First-principles data

RbAs (P212121)
functional: r²SCAN+rVV10
volumetric mass density: 3.94 g/cm^3
E_hull (compound itself excluded from the hull): -22 meV per atom
cohesion energy: 2.52 eV atom⁻¹

CuBe2GaS4 (I-42m)
functional: r²SCAN
total (electronic + ionic) dielectric constant: 8.4

Ti3Sn (Cmcm), non-spin-polarized
functional: r²SCAN
K0: 123 GPa

K2SnO3 (Cmc21)
functional: r²SCAN
remark: without LO-TO splitting
maximum zone-center phonon frequency (no LO-TO splitting): 690 cm^-1

smithsonite (zinc carbonate)
functional: a hybrid's calculation of manganese's light (HSE06 ΔSCF on r²SCAN+U's structure, scaled to measurement)
emission energy Eem of Mn²⁺: 1.89 eV

H30Si14C6O25 (P1)
functional: r²SCAN+rVV10
volumetric mass density: 1.32 g/cm^3
E_hull (compound itself excluded from the hull): 28 meV per atom
cohesion energy: 5.00 eV atom⁻¹

MgCrN2 (R-3m)
functional: r²SCAN
volumetric mass density: 4.71 g/cm^3
E_hull (compound itself excluded from the hull): 35 meV per atom
cohesion energy: 4.53 eV atom⁻¹
density of states at the Fermi level: 0.69 per eV per atom

CaAgTeF (P4/nmm)
functional: GGA-PBEsol
E_f: -1.89 eV atom⁻¹